Simulation summary

[r2SCAN+U] LaNp2O6 in P-1: ΔE_hull = 11 meV per atom, density = 9.46 g/cm3
[r2SCAN+rVV10] Mg(ClO3)2·2H2O in P21/c: calculated Eg (direct) = 6.07 eV
[DFT-r2SCAN] FeMnRb2H6 in P-3m1: number of 1s electrons per hydrogen atom in filled states = 1.4, hydrogen 1s band centre (filled states only, valence band top at zero) = -4.07 eV
[r2SCAN+U] Co3B7O13I in R3c: magnitude of CQ(I) = 38.6 MHz, highest NQR transition frequency for I = 11.4 MHz
[rVV10, Reuss's bound, as under hydrostatic pressure] buetschliite (K2CaC2O6): bulk modulus K = 50 GPa [measured: bulk modulus = 46.9 GPa (single crystal, 295 K, single-crystal and powder synchrotron XRD in a diamond anvil cell)]
[r2SCAN+U] Sr3CrTa2O9 in P-3m1: elastic stiffness C11 = 318 GPa, elastic stiffness C12 = 111 GPa, elastic stiffness C13 = 128 GPa, elastic stiffness C33 = 305 GPa, elastic stiffness C44 = 120 GPa, elastic stiffness C14 = -21.9 GPa
[Boltzmann equation in r2SCAN+U] RaCuAsO4F in P212121: κC/(κP + κC) at T = 300 K (r2SCAN+U phonon BTE) = 21.65 %, mean fractional phonon linewidth ⟨Γ/ω⟩ at T = 300 K from r²SCAN+U = 3.6 %
[DFT-r2SCAN] ZrTa2Ga in Cmcm: elastic stiffness C11 = 184 GPa, elastic stiffness C12 = 96.1 GPa, elastic stiffness C13 = 158 GPa, elastic stiffness C22 = 292 GPa, elastic stiffness C23 = 82.3 GPa, elastic stiffness C33 = 221 GPa
[DFT-r2SCAN] Cu2AgSiF8 in P-1: ΔE_hull = 78 meV per atom, atomization energy per atom = 4.11 eV/atom, density = 4.68 g/cm3
[DFT-r2SCAN] MgVRhIr in F-43m, 193Ir Mössbauer spectrum: iridium isomer shift referenced to metallic iridium = 0.91 mm/s, quadrupolar splitting for Ir = 0.00 mm/s
[DFT-r2SCAN] potassium aluminum carbonate hydroxide in Cmcm: minimum H–O interatomic distance = 0.97 Å, minimum C–O interatomic distance = 1.27 Å, minimum Al–O interatomic distance = 1.89 Å, minimum K–O interatomic distance = 2.77 Å
[DFT-r2SCAN] Y2NiCu3Ge4 in P-4m2: bulk modulus K = 113 GPa